Calculated properties

AlB2-type hafnium diboride (HfB2) [P6/mmm], at 5 GPa; PET-OMAD-S (machine-learned potential); entropy at 298.15 K 44.64 J/(mol K) [expt.: HfB2 (P6/mmm) at ambient pressure: standard entropy 10.2 cal/(mol K) (298 K)]
ordered Cs₀.₂Rb₀.₈Br [C2/m]; PET-MAD, harmonic (on a structure that the potential relaxed and DFT didn't); upper edge divided by lower edge of the lowest-frequency gap in the phonon spectrum computed with a machine-learning force field (1 without a gap) 1; EZP (ML potential) 12.3 meV per atom; vibrational contribution to the entropy at T = 298 K (ML potential) 111.6 J/(mol K); harmonic phonon heat capacity at 298 K calculated with a machine-learned potential 49.4 J/(mol K)
Li7AsSe2 [I4/mmm]; r²SCAN+rVV10, harmonic; first phonon band gap edge ratio from r2SCAN (upper/lower, 1 when there is no gap) 1; zero-point energy (ZPE) calculated with r2SCAN 48.2 meV per atom; DFT (r2SCAN) vibrational entropy at T = 298 K 248 J/(mol K); CV(298 K) from r2SCAN harmonic phonons 215 J/(mol K)
lithium fluoride (LiF), at 10 GPa; DFT (PBE); direction-averaged CLTE at room temperature 19.81 10⁻⁶/K; thermodynamic Grüneisen parameter γth at room temperature 1.490; molar heat capacity at constant pressure and 300 K 39.40 J/(mol K); entropy at 298.15 K 30.46 J/(mol K) [expt.: LiF (Fm-3m) at ambient pressure: linear thermal expansion coefficient 34.4 10⁻⁶/K (300 K), Grüneisen parameter 1.58 (283 K), heat capacity 41.92 J/(mol K) (293 K); LiF (cubic, Fm-3m) at ambient pressure: standard entropy 35.9 J/(mol K) (298 K)]
NiLaH₇ [P6₃/mmc]; r²SCAN, harmonic; first phonon band gap edge ratio from r2SCAN (upper/lower, 1 when there is no gap) 1.51; zero-point energy (ZPE) calculated with r2SCAN 159.2 meV per atom; DFT (r2SCAN) vibrational entropy at T = 298 K 102.6 J/(mol K); CV(298 K) from r2SCAN harmonic phonons 99.0 J/(mol K)
distrontium silicide (Sr2Si) [Pnma]; DFT (PBEsol); wavenumber of the lowest-lying optical phonon at the Brillouin zone centre (negative if imaginary) 61.76 1/cm; direction-averaged CLTE at room temperature 16.50 10⁻⁶/K; thermodynamic Grüneisen parameter γth at room temperature 1.195; molar heat capacity at constant pressure and 300 K 73.44 J/(mol K); entropy at 298.15 K 121.92 J/(mol K)
ε-TiH2 [I4/mmm]; DFT (LDA); wavenumber of the lowest-lying optical phonon at the Brillouin zone centre (negative if imaginary) 1175 1/cm; direction-averaged CLTE at room temperature 5.082 10⁻⁶/K; thermodynamic Grüneisen parameter γth at room temperature 1.088; molar heat capacity at constant pressure and 300 K 27.303 J/(mol K); entropy at 298.15 K 26.529 J/(mol K) [expt.: heat capacity 30.3 J/(mol K) (298.15 K), standard entropy 29.7 J/(mol K) (298.15 K); TiH2 (Fm-3m): linear thermal expansion coefficient 12.53 10⁻⁶/K (powder, 303 to 673 K, in-situ EXAFS)]
CsCl-type AlIr; DFT (PBEsol); direction-averaged CLTE at room temperature 7.688 10⁻⁶/K; thermodynamic Grüneisen parameter γth at room temperature 2.070; molar heat capacity at constant pressure and 300 K 45.42 J/(mol K); entropy at 298.15 K 54.46 J/(mol K)
trimolybdenum phosphide (Mo3P) [I-42m]; PBEsol, quasi-harmonic to first order, at constant pressure, with the electrons' part, if any; heat capacity at constant pressure at 300 K by PBEsol 92.8 J/(mol K)
cubic Laves phase Pt₂La; r²SCAN with the coupling to phonons; r2SCAN Sommerfeld coefficient 2.57 mJ/(mol K²) [expt.: Sommerfeld coefficient 1.17 mJ/(mol K²) (low-temperature heat capacity)]
tin triphosphide (SnP3) [R-3m]; PBEsol, quasi-harmonic to first order, at constant pressure, with the electrons' part, if any; heat capacity at constant pressure at 300 K by PBEsol 90.4 J/(mol K)
gallium oxyhydroxide (GaO(OH)) [R3m]; r²SCAN+D4, harmonic; first phonon band gap edge ratio from r2SCAN (upper/lower, 1 when there is no gap) 1.04; zero-point energy (ZPE) calculated with r2SCAN 129.6 meV per atom; DFT (r2SCAN) vibrational entropy at T = 298 K 50.0 J/(mol K); CV(298 K) from r2SCAN harmonic phonons 57.6 J/(mol K) [expt.: GaO(OH) (Pnma): standard entropy 51.6 J/(mol K) (298.15 K, low-temperature heat capacity calorimetry)]